DFT results

crystal, space group, case, functional, remark, result, experimental value
La₆NiGa₂, No. 189, -, DFT-r2SCAN, -, average Bader charge of La 0.78 e; average Bader charge of Ni -1.61 e; average Bader charge of Ga -1.54 e, -
Ba₂HfO₄, No. 139, O self-interstitial (Oᵢ), r2SCAN with HSE06 band edges, -, no-phonon line energy for electron trapping by the defect in charge state -1 2.72 eV; relaxation energy for electron capture in charge state -1 2.16 eV, -
Ba₂Au₄Ga₃Si, No. 115, -, DFT-r2SCAN, -, principal EFG component Vzz at the Ba site 0.91 ×10²¹ V/m²; η of the EFG at Ba 0.88; abs(CQ) for Ba 5.19 MHz; highest-frequency Ba NQR line 2.91 MHz; principal EFG component Vzz at the Si site -2.72 ×10²¹ V/m²; η of the EFG at Si 0.00, -
LaTiSbO₆, No. 149, -, DFT-r2SCAN, -, average volume per atom 14 Å^3/atom, -
Ba₃Cr₂PuO₉, No. 164, -, r2SCAN+U, -, ab-plane hole mass 3.7 m_0; hole effective mass along the c axis 5.6 m_0, -
Sr₃WN₄, No. 61, -, DFT-r2SCAN, -, principal EFG component Vzz at the W site 7.55 ×10²¹ V/m²; η of the EFG at W 0.97, -
NbOsSb, No. 216, -, PET-OMat-S (machine-learned potential), -, arithmetic mean of the Voigt and Reuss shear moduli 66.66 GPa; Hill Young's modulus EH 177.3 GPa; elastic modulus C11 262.2 GPa; elastic modulus C12 129.9 GPa; elastic modulus C44 67.01 GPa; Hill-averaged Poisson ratio 0.330, -
BaMg₂CoGa, No. 123, -, r2SCAN + spin-orbit coupling, -, local orbital moment on Co for spin quantisation along the c axis 0.054 μB, -
Y2Pt2Ni, Immm, -, DFT-PBEsol, -, ΔHf -0.9 eV atom⁻¹, -
YAgNiF₆, No. 163, -, r2SCAN+U, -, average Bader charge of Ag 0.82 e; average Bader charge of Y 2.39 e; average Bader charge of Ni 1.48 e; average Bader charge of F -0.78 e, -
Nb₂CTeSe, No. 156, -, r2SCAN+rVV10, -, lightness (L*) 71; CIE a* 6; b* value -4; C*ab 7, -
HfAu₄, No. 87, -, DFT-r2SCAN, -, ΔHf -0.4 eV atom⁻¹, -
AgTlSe, Pnma, -, DFT-r2SCAN, -, density 8.741 g/cm^3; mean distance to the closest neighbouring atom 2.862 angstrom; lattice parameter a 8.429 angstrom; b lattice parameter 4.667 angstrom; lattice parameter c 7.556 angstrom; average distance from the Se site to its 4 nearest neighbors 2.779 angstrom, "density = 8.93 g/cm³ (TiNiSi type, X-ray diffraction), a = 7.476, b = 4.638, c = 8.69 Å (diffraction, on the paper's own axes)"
ScZrCo₂Si₂, No. 26, -, DFT-r2SCAN, -, density 5.82 g/cm^3; formation energy ΔEcp relative to the most competing phases -1 meV/atom; E_coh per atom 5.55 eV atom⁻¹; total density of states (TDOS) at EF 0.24 per eV per atom, -
Ba3NiNb2O9, P-3m1, at 600 K, r2SCAN+U, -, lattice thermal conductivity (kL) 2.8 W m-1 K-1; lattice thermal conductivity without isotope scattering 2.8 W m-1 K-1; lattice thermal conductivity at a grain size of 100 nm 2.3 W m-1 K-1; phonon thermal diffusivity Dph 0.98 mm²/s; CV per unit volume 2.87 MJ/(m³ K); Cv-weighted anharmonic phonon linewidth as % of frequency 4.6, -
MgTcCl₆, No. 12, -, DFT-HSE06, -, calculated E_gap 2.5 eV, -
Ag₂Al, No. 189, -, DFT-r2SCAN, -, bulk elastic modulus 109 GPa, -
YVRu₂, No. 123, -, DFT-r2SCAN, -, principal EFG component Vzz at the Y site -5.39 ×10²¹ V/m²; η of the EFG at Y 0.00; principal EFG component Vzz at the V site -0.43 ×10²¹ V/m²; η of the EFG at V 0.00; abs(CQ) for V 0.547 MHz; highest-frequency V NQR line 0.117 MHz, -
InAsS₄, No. 82, As-on-In antisite (AsIn), DFT-HSE06, further charges may be stable, ε(+2/0) − Ev 0.88 eV; Ec − ε(+2/0) 2.05 eV; ε(0/−2) − Ev 2.55 eV; Ec − ε(0/−2) 0.39 eV, -
Hf3Mn2Al, P4/mmm, -, DFT-r2SCAN, -, ratio of absorption cross-section to particle volume for a small sphere suspended in water at wavelengths of 400 to 700 nm 7.7 μm²/μm³; ratio of absorption cross-section to particle volume for a small sphere suspended in water at wavelengths of 700 to 1350 nm 3.4 μm²/μm³, -
C₆H₁₀CdCl₄N₂, No. 14, valence-band holes, HSE06 + spin-orbit coupling, -, Seebeck coefficient at room temperature and a carrier concentration of 1e+18 cm⁻³ 532 uV/K; Seebeck coefficient at room temperature and a carrier concentration of 1e+19 cm⁻³ 337 uV/K; Seebeck coefficient at room temperature and a carrier concentration of 1e+20 cm⁻³ 164 uV/K; Seebeck coefficient at room temperature and a carrier concentration of 1e+21 cm⁻³ 68 uV/K, -
BaPdCuSb₂, No. 129, -, DFT-r2SCAN, -, lattice parameter a 4.713 angstrom; lattice parameter c 10.88 angstrom; density 7.571 g/cm^3; mean distance to the closest neighbouring atom 2.875 angstrom; separation of the closest pair of atoms 2.712 angstrom, -
ScAsS, P4/nmm, -, DFT-r2SCAN, -, bare intraband plasma frequency ħω_p 5.44 eV; lowest principal unscreened plasma frequency 0.47 eV; lowest bulk plasmon energy 19.49 eV; absorptance averaged over the solar spectrum in the opaque limit 46 %; spectral extent of optical hyperbolicity 1.02 eV, -
HfZr2GeS8, C222, -, MS1, -, calculated smallest direct gap 1.022 eV, -